DFT results

r2SCANh run on BaSmCuS3 [Cmcm, No. 63] finished: density = 5.18 g/cm³, energy above competing phases = -66 meV/atom
HSE06 run on NaO3 [P21, No. 4], at 10 GPa (remark: doubtful: the cells may differ in a second way, such as a distortion that only some of them made, so their differences needn't come from the stated change) finished: lowest optical phonon at the zone centre (negative if imaginary) = 111.4 cm⁻¹
r2SCAN run on ZrCoNiGa [F-43m] finished: colour CIELAB (L*) = 77, colour CIELAB (a*) = 4, colour CIELAB (b*) = 14, colour CIELAB (C*) = 14
GW (G0W0@r2SCAN) run on Ba2MgB6O12 [R-3, No. 148] finished: calculated least direct gap = 8.91 eV, quasiparticle weight at valence top = 0.80, quasiparticle weight at conduction bottom = 0.87, calculated band gap with spin-orbit coupling = 8.55 eV, calculated least direct gap with spin-orbit coupling = 8.91 eV; vs measured: optical gap = 6.97 eV (single crystal, UV transmission cut-off)
r2SCAN+rVV10 run on YBiSe3 [R3m, No. 160], at 300 K finished: median speed (heat carriers along the best direction) = 1.3 km/s, median lifetime (heat carriers along the best direction) = 16 ps
PBEsol run on ZrMnGe [Pnma], (010) surface, 7.4 Å film finished: magnetic moment = 0.70 μB per atom
r2SCAN run on HgCdO2 [R-3m], self-trapped electron (remark: no self-trapped carrier was found) finished: trapping energy = 0.00 eV
HSE06 run on ErPdSb [F-43m, No. 216] (remark: 4f levels left out) finished: calculated band gap = 0.43 eV; vs measured: band gap = 0.28 eV (polycrystal, Arrhenius slope of high-temperature resistivity)
r2SCAN shifted to the HSE06 gap run on RbHS2O7 [P21/c, No. 14] finished: refractive index at long wavelengths = 1.53, electronic permittivity = 2.33, refractive index at 589 nm = 1.54, birefringence at long wavelengths = 0.030, birefringence at 589 nm = 0.031, Abbe number = 80
r2SCAN with HSE06 band edges run on Zr2Cu on top of O-terminated diamond(110) (remark: this method failed its lab check) finished: electron barrier = 2.86 eV, hole barrier = 2.44 eV
r2SCAN run on La3RhIn3Ge2 [P-62m, No. 189] finished: nearest neighbours (Rh–In) = 2.86 Å, nearest neighbours (In–Ge) = 2.95 Å, nearest neighbours (La–Rh) = 3.05 Å
HSE06 run on orthorhombic BiSbSe3 [Pnma, No. 62], Sn atom occupying a Sb lattice site finished: transition level above valence band (+1/-1) = 0.58 eV, transition level below conduction band (+1/-1) = 0.75 eV